DFT results

cubic barium metastannate, under an applied pressure of 20 GPa
functional: PET-OMAD-S (machine-learned potential)
bulk modulus B: 242 GPa
experiment: BaSnO3 (cubic perovskite, Pm-3m): bulk modulus 178 GPa (powder, high-pressure x-ray diffraction)

AlCoCu2 (space group P4mm)
functional: PBEsol
bulk modulus B: 173 GPa

LiBe3BO5 (space group P1, no. 1)
functional: r²SCAN
bulk modulus B: 201 GPa

Ta2VN3 (space group P-6, no. 174)
functional: MACE-MPA-0 (machine-learned potential)
bulk modulus B: 244 GPa

MgZnTiO4 (space group Imma)
functional: r²SCAN
bulk modulus B: 170 GPa

YBi2O4Cl (space group P4/mmm, no. 123)
functional: r²SCAN
bulk modulus B: 78 GPa

Nb2CSi (space group P-6m2, no. 187)
functional: r²SCAN
bulk modulus B: 210 GPa

Mo3TiN4 (space group Pm-3m)
functional: PBEsol
bulk modulus B: 347 GPa